DFT results

When trigonal TiSi2C3 (P3m1) is calculated with r2SCAN, the minimum optical phonon frequency ω_min at the Γ point (imaginary modes negative) is 141.9 cm-1, the mean coefficient of linear thermal expansion at room temperature is 2.423 ppm/°C, the basal-plane linear expansion coefficient α⊥ at room temperature is 2.335 ppm/°C, the c-axis coefficient of thermal expansion (CTE) at room temperature is 2.599 ppm/°C, the Grüneisen parameter at room temperature is 0.660 and the Cp at room temperature is 90.42 J/(mol K). We ran PBEsol on rhombohedral CaAl2As2 (R-3m) and found that its minimum optical phonon frequency ω_min at the Γ point (imaginary modes negative) is 87.77 cm-1, its mean coefficient of linear thermal expansion at room temperature is 9.276 ppm/°C, its basal-plane linear expansion coefficient α⊥ at room temperature is 8.428 ppm/°C, its c-axis coefficient of thermal expansion (CTE) at room temperature is 10.97 ppm/°C, its Grüneisen parameter at room temperature is 1.042 and its Cp at room temperature is 115.10 J/(mol K). When tetragonal RhCuAl2 (P4/mmm) is calculated with PBEsol, the minimum optical phonon frequency ω_min at the Γ point (imaginary modes negative) is 134.6 cm-1, the mean coefficient of linear thermal expansion at room temperature is 12.41 ppm/°C, the Grüneisen parameter at room temperature is 2.128, the Cp at room temperature is 93.44 J/(mol K) and the entropy S at T = 298.15 K is 113.24 J/(mol K). We ran PBEsol on cubic MgPd2Ga (Fm-3m) and found that its minimum optical phonon frequency ω_min at the Γ point (imaginary modes negative) is 119.7 cm-1, its mean coefficient of linear thermal expansion at room temperature is 15.29 ppm/°C, its Grüneisen parameter at room temperature is 2.380, its Cp at room temperature is 98.24 J/(mol K) and its entropy S at T = 298.15 K is 144.12 J/(mol K). When TiSiC2 (R3m) is calculated with PET-OMAD-S (machine-learned potential), the minimum optical phonon frequency ω_min at the Γ point (imaginary modes negative) is 159.0 cm-1, the mean coefficient of linear thermal expansion at room temperature is 2.710 ppm/°C, the basal-plane linear expansion coefficient α⊥ at room temperature is 4.717 ppm/°C, the c-axis coefficient of thermal expansion (CTE) at room temperature is -1.304 ppm/°C, the Grüneisen parameter at room temperature is 0.625 and the Cp at room temperature is 65.52 J/(mol K). We ran PET-OMAD-S (machine-learned potential) on orthorhombic Hf2SnGeO8 (Cmmm) and found that its minimum optical phonon frequency ω_min at the Γ point (imaginary modes negative) is 79.31 cm-1, its mean coefficient of linear thermal expansion at room temperature is 4.048 ppm/°C, its Grüneisen parameter at room temperature is 0.927, its Cp at room temperature is 228.6 J/(mol K) and its entropy S at T = 298.15 K is 224.4 J/(mol K). When orthorhombic InCuHfSe3 (Cmcm) is calculated with PET-OMAD-S (machine-learned potential), the minimum optical phonon frequency ω_min at the Γ point (imaginary modes negative) is 36.55 cm-1, the mean coefficient of linear thermal expansion at room temperature is 24.51 ppm/°C, the Grüneisen parameter at room temperature is 1.524, the Cp at room temperature is 149.64 J/(mol K) and the entropy S at T = 298.15 K is 260.34 J/(mol K). When monoclinic MgSn2HgS4 (P2/m) is calculated with PBEsol, the minimum optical phonon frequency ω_min at the Γ point (imaginary modes negative) is 50.11 cm-1, the mean coefficient of linear thermal expansion at room temperature is 23.79 ppm/°C, the Grüneisen parameter at room temperature is 2.614, the Cp at room temperature is 203.28 J/(mol K) and the entropy S at T = 298.15 K is 319.60 J/(mol K). We ran PET-OMAD-S (machine-learned potential) on PdAu2In (P4/mmm) and found that its minimum optical phonon frequency ω_min at the Γ point (imaginary modes negative) is 73.65 cm-1, its mean coefficient of linear thermal expansion at room temperature is 15.88 ppm/°C, its Grüneisen parameter at room temperature is 2.899, its Cp at room temperature is 101.76 J/(mol K) and its entropy S at T = 298.15 K is 183.80 J/(mol K). When Al2BP3 (I-4m2) is calculated with r2SCAN, the minimum optical phonon frequency ω_min at the Γ point (imaginary modes negative) is 134.7 cm-1, the mean coefficient of linear thermal expansion at room temperature is 3.869 ppm/°C, the Grüneisen parameter at room temperature is 0.665, the Cp at room temperature is 115.98 J/(mol K) and the entropy S at T = 298.15 K is 104.70 J/(mol K). We ran r2SCAN on orthorhombic Zr4CN3 (Pmmm) and found that its minimum optical phonon frequency ω_min at the Γ point (imaginary modes negative) is 139.1 cm-1, its mean coefficient of linear thermal expansion at room temperature is 6.182 ppm/°C, its Grüneisen parameter at room temperature is 1.778, its Cp at room temperature is 159.36 J/(mol K) and its entropy S at T = 298.15 K is 148.64 J/(mol K). When AlPO4 (Cmcm) is calculated with r2SCAN, the minimum optical phonon frequency ω_min at the Γ point (imaginary modes negative) is 232.9 cm-1, the mean coefficient of linear thermal expansion at room temperature is 7.481 ppm/°C, the Grüneisen parameter at room temperature is 1.125, the Cp at room temperature is 89.76 J/(mol K) and the entropy S at T = 298.15 K is 65.58 J/(mol K). When AlPO4 (P3121) is measured, the standard entropy is 90.78 J/(mol K) (298.15 K, evaluated compilation). When AlPO4 (berlinite, P3121) is measured, the heat capacity is 93.2 J/(mol K) (single crystal, 298 K). When AlPO4 (high cristobalite, cubic, F-43m) is measured, the linear thermal expansion coefficient is 1.93 10⁻⁶/K (above transition at 202 C, high-temperature XRD). When AlPO4 (α-quartz type, P3121) is measured, the Grüneisen parameter is 0.608 (298 K, ultrasonic pulse). We ran PBEsol on SnSi3O8 (Cmmm) and found that its minimum optical phonon frequency ω_min at the Γ point (imaginary modes negative) is 176.9 cm-1, its mean coefficient of linear thermal expansion at room temperature is 4.869 ppm/°C, its Grüneisen parameter at room temperature is 1.272, its Cp at room temperature is 189.5 J/(mol K) and its entropy S at T = 298.15 K is 134.0 J/(mol K). When tetragonal CaSrSb (I4/mmm) is calculated with r2SCAN, the minimum optical phonon frequency ω_min at the Γ point (imaginary modes negative) is 68.37 cm-1, the Cp at room temperature is 75.45 J/(mol K) and the entropy S at T = 298.15 K is 133.02 J/(mol K). When alpha-boron (B) (R-3m) (at 2.5 GPa) is calculated with PBEsol, the minimum optical phonon frequency ω_min at the Γ point (imaginary modes negative) is 489.0 cm-1, the mean coefficient of linear thermal expansion at room temperature is 3.209 ppm/°C, the basal-plane linear expansion coefficient α⊥ at room temperature is 3.425 ppm/°C, the c-axis coefficient of thermal expansion (CTE) at room temperature is 2.777 ppm/°C, the Grüneisen parameter at room temperature is 0.868 and the Cp at room temperature is 10.80 J/(mol K). Measurements on B (phase not stated) at ambient pressure find a linear thermal expansion coefficient of 5 10⁻⁶/K (296 K, boron fibre, density 2.4 g/cm3) and a heat capacity of 2.65 cal/(mol K) (298.16 K, crystalline, low-temperature calorimetry). Measurements on B (β, R-3m) at ambient pressure find a linear thermal expansion coefficient of 5 10⁻⁶/K (273 to 373 K). Measurements on B (β, rhombohedral, R-3m) at ambient pressure find a Grüneisen parameter of 1 (high-temperature value, thermal expansion). We ran PET-OMAD-S (machine-learned potential) on cubic MgTaRuIr (F-43m) and found that its minimum optical phonon frequency ω_min at the Γ point (imaginary modes negative) is 155.6 cm-1, its mean coefficient of linear thermal expansion at room temperature is 7.117 ppm/°C, its Grüneisen parameter at room temperature is 1.838, its Cp at room temperature is 92.80 J/(mol K) and its entropy S at T = 298.15 K is 118.68 J/(mol K). When tetragonal GaB4P4Sb (I-4) is calculated with PBEsol, the minimum optical phonon frequency ω_min at the Γ point (imaginary modes negative) is 164.9 cm-1, the mean electronic dielectric constant ε∞ is 11.17, the mean coefficient of linear thermal expansion at room temperature is 3.712 ppm/°C, the Grüneisen parameter at room temperature is 0.736, the Cp at room temperature is 173.2 J/(mol K) and the entropy S at T = 298.15 K is 152.6 J/(mol K). When cubic PtPdSi (F-43m) is calculated with PET-OMAD-S (machine-learned potential), the minimum optical phonon frequency ω_min at the Γ point (imaginary modes negative) is 183.6 cm-1, the mean coefficient of linear thermal expansion at room temperature is 9.030 ppm/°C, the Grüneisen parameter at room temperature is 2.120, the Cp at room temperature is 69.66 J/(mol K) and the entropy S at T = 298.15 K is 94.38 J/(mol K). We ran PBEsol on cubic TaW2Mo (F-43m) and found that its minimum optical phonon frequency ω_min at the Γ point (imaginary modes negative) is 172.1 cm-1, its mean coefficient of linear thermal expansion at room temperature is 4.614 ppm/°C, its Grüneisen parameter at room temperature is 1.608, its Cp at room temperature is 95.76 J/(mol K) and its entropy S at T = 298.15 K is 126.32 J/(mol K). We ran PBEsol on MgB2GeO6 (R-3) and found that its minimum optical phonon frequency ω_min at the Γ point (imaginary modes negative) is 260.2 cm-1, its mean electronic dielectric constant ε∞ is 3.373, its mean coefficient of linear thermal expansion at room temperature is 7.166 ppm/°C, its Grüneisen parameter at room temperature is 1.144, its Cp at room temperature is 152.1 J/(mol K) and its entropy S at T = 298.15 K is 116.8 J/(mol K). When TaNi2Ga (Fm-3m) is calculated with PBEsol, the minimum optical phonon frequency ω_min at the Γ point (imaginary modes negative) is 139.9 cm-1, the mean coefficient of linear thermal expansion at room temperature is 11.14 ppm/°C, the Grüneisen parameter at room temperature is 2.303, the Cp at room temperature is 98.96 J/(mol K) and the entropy S at T = 298.15 K is 147.80 J/(mol K). We ran r2SCAN on cubic Nb2CrCu (Fm-3m) and found that its minimum optical phonon frequency ω_min at the Γ point (imaginary modes negative) is 178.2 cm-1, its mean coefficient of linear thermal expansion at room temperature is 7.320 ppm/°C, its Grüneisen parameter at room temperature is 1.636, its Cp at room temperature is 96.92 J/(mol K) and its entropy S at T = 298.15 K is 130.96 J/(mol K). We ran PBEsol on orthorhombic Cu2GeTe3 (copper germanium telluride) (Imm2) and found that its minimum optical phonon frequency ω_min at the Γ point (imaginary modes negative) is 48.52 cm-1, its mean coefficient of linear thermal expansion at room temperature is 8.613 ppm/°C, its Grüneisen parameter at room temperature is 0.981, its Cp at room temperature is 145.92 J/(mol K) and its entropy S at T = 298.15 K is 247.86 J/(mol K). In the lab, Cu2GeTe3 (phase not stated) shows a standard entropy of 236 J/(mol K) (298 K, EMF). When MoIr (P4/mmm) is calculated with r2SCAN, the minimum optical phonon frequency ω_min at the Γ point (imaginary modes negative) is 138.0 cm-1, the mean coefficient of linear thermal expansion at room temperature is 6.686 ppm/°C, the basal-plane linear expansion coefficient α⊥ at room temperature is 5.990 ppm/°C, the c-axis coefficient of thermal expansion (CTE) at room temperature is 8.078 ppm/°C, the Grüneisen parameter at room temperature is 2.483 and the Cp at room temperature is 48.92 J/(mol K).